We ran r²SCAN on VZr2CrN4 (No. 166) and found that its calculated density is 6.69 g/cm^3, its energy relative to competing phases is 79 meV atom⁻¹, its cohesive energy (E_coh) is 6.29 eV atom⁻¹ and its density of states at the Fermi level is 0.15 per eV per atom. We ran r²SCAN on rock-salt YN (Fm-3m) (+1.2% shear strain between [001] and [110]) and found that its strain energy is 0.867 meV atom⁻¹ and its tangential stress is 1.579 GPa. When TaZrMn2O8 (No. 65) is calculated with HSE06, the largest sphere-integrated Mn moment magnitude is 3.09 μB. We ran r²SCAN on AlNi4Zr2Si3 (No. 115) and found that its lightness in the CIE L*a*b* color space is 72, its CIELAB a* is 3, its b* is 0.00 and its C* value in CIELAB color space is 3. We ran HSE06 on CuCeNaTe3 (No. 63) and found that its calculated energy gap is 1.13 eV. We ran strained cells' stresses (r2SCAN) on Cu2ZnSiTe4 (I-4) (temperature: 600, bands: hse06, carriers: electrons, doping: 19) and found that its longitudinal elastic constant cl (input to AMSET) is 94 GPa. We ran r²SCAN on Ti3NbC2As2 (P3m1) and found that its number of 3d electrons per titanium atom in filled states is 2.8, its occupied Ti 3d band centre relative to EF is -2.56 eV, its number of 4d electrons per niobium atom in filled states is 4.1, its number of 2p electrons per carbon atom in filled states is 3.4, its occupied C 2p band centre relative to EF is -3.52 eV and its number of 4s electrons per arsenic atom in filled states is 1.6. When GdB4 (No. 127) is calculated with r²SCAN, the density of states at the Fermi level is 0.097 per eV per atom. When ZnEr2BaO5 (No. 62) is calculated with r²SCAN, the conduction-band effective mass is 0.90 m0. We ran r²SCAN on TaNb4S8 (P63/mmc) and found that its free-carrier plasma frequency is 1.01 eV, its RMS Fermi velocity is 1.63 ×10⁵ m/s, its ρλ is 97.7 ×10⁻¹⁶ Ω m², its lowest plasma frequency ωp is 0.99 eV, its ħω_p (max) is 1.06 eV and its ρλ along the most favorable axis is 76.9 ×10⁻¹⁶ Ω m². When amorphous Ta58Bi25Zn9Ti8 oxide is calculated with r2SCAN+rVV10 (remark: a learned potential made the glass), the κ_min (Cahill-Pohl, 300 K) is 0.65 W/(m K), the Cahill minimum lattice thermal conductivity κ_min at high temperature is 0.68 W/(m K), the vL is 3.46 km s⁻¹ and the transverse sound velocity is 1.88 km s⁻¹. When Nb(110)/InSb(110) is calculated with r2SCAN+rVV10 (remark: this method failed a lab check: work of separation), the work per unit area to separate the interface into two free surfaces is 2.28 J/m^2. When Nb9PdAs7 (P-6) is calculated with r²SCAN, the average Bader charge of Nb is 0.97 e, the average Bader charge of Pd is -0.57 e and the average Bader charge of As is -1.16 e. When GaAlN2 (I-42d) is calculated with r²SCAN, the lattice parameter a is 4.434 Å, the c lattice constant is 8.877 Å, the calculated density is 4.747 g/cm^3, the nearest-neighbor distance averaged over all atoms is 1.904 Å, the min. N–1NN distance is 1.887 Å and the largest N–ligand distance in the first coordination shell is 1.956 Å. When Nb(110)/perovskite CaSnO3(001) is calculated with r2SCAN+rVV10 (remark: this method failed a lab check: work of separation), the work per unit area to separate the interface into two free surfaces is 3.86 J/m^2. We ran r2SCAN with HSE06 band edges on a Li(Hg) center in HgMg3S4 (No. 215) and found that its acceptor ionization energy (-1/0) is 0.87 eV and its trap depth Ec − Et (-1/0) is 2.10 eV. When the Zn(In)–Sn(In) complex in InP is calculated with r²SCAN, the E(d = 5.91 Å) − E(nearest pair) for q = 0 (lowest found) is 0.08 eV. We ran r²SCAN on the 193Ir Mössbauer spectrum of Y3IrAg2 (Cmmm) and found that its Ir isomer shift relative to Ir metal is 1.86 mm/s. We ran r²SCAN on Sn3Rh4La2As (No. 115) and found that its mean imaginary dielectric constant ε₂ due to interband transitions at wavelengths of 800 to 2500 nm is 36. When SnHgNa2Cl6 (No. 146) is calculated with r2SCAN+rVV10, the hole eff. mass (ab plane) is 2.1 m0 and the hole eff. mass (c direction) is 1.2 m0. When V2PdS6 (No. 12) is calculated with r2SCAN+rVV10, the incompressibility is 49 GPa. We ran r²SCAN on the (20-21) surface of Rh3Pt8Ge (P-3m1) and found that its surface energy σ is 1.66 J/m^2. We ran r2SCAN+U shifted to the HSE06 gap on W2EuFrO8 (No. 15) and found that its calculated absorption onset energy minus bandgap is 0.12 eV, its direct absorption onset at α = 10 μm⁻¹ is 2.90 eV, its coefficient of direct absorption for 589 nm light is 0.00 per μm and its η_max of an ideal 0.5 μm thick solar cell (direct transitions only) is 7.5 %. We ran PBEsol on cubic Laves phase Ni2Hf and found that its calculated density is 12.32 g/cm^3, its energy relative to competing phases is 33 meV atom⁻¹ and its density of states at the Fermi level is 0.65 per eV per atom. When Ta4C2PS (No. 187) (constrained to the V4C2PS lattice) is calculated with r²SCAN, the nearest-neighbor distance averaged over all atoms is 2.167 Å and the mean bond length between the Ta site and its 3 nearest neighbours is 2.093 Å. Measurements on KCu3S2 (C2/m) find a = 14.773, b = 3.946, c = 8.182 Å (single crystal, X-ray diffraction, on the paper's own axes). When KCu3S2 (C2/m) is calculated with r2SCAN+D3, the lattice parameter a is 14.402 Å, the b lattice parameter is 3.835 Å, the c lattice constant is 8.122 Å and the unit-cell angle β is 113.03 °. When the (100) surface of Hf2CuIn (I4/mmm) (6.6 Å film) is calculated with HSE06 (remark: doubtful: it includes the strain energy of another functional's geometry), the surface energy σ is 1.77 J/m^2. When a neutral Al vacancy (site 2 of 5) in GaAl5N5P (Cm) (36-atom cell) is calculated with PBEsol, the net spin magnetic moment per cell is 0.999 μB and the highest spin moment of any atom is 0.193 μB. We ran r²SCAN on Si in place of Ge at the interface of Y3Ge5(0001) on Ge(111) (1.2×10¹⁴ per cm²) (remark: the Fermi level reaches a band edge; an idealized interface; this method failed its lab check) and found that its n-type SBH is -0.07 eV and its valence-band Schottky barrier is 0.43 eV. We ran r²SCAN on the (100) surface of CuMgAs (No. 129) (top layer a half-occupied layer of CuMgAs, then CuMgAs) and found that its work function is 3.79 eV. We ran r²SCAN on Cu2Mg2La (No. 139) and found that its formation enthalpy is -0.13 eV atom⁻¹. We ran r²SCAN on ZnSrS2 (No. 29) and found that its atomic volume is 24.0 Å³ per atom.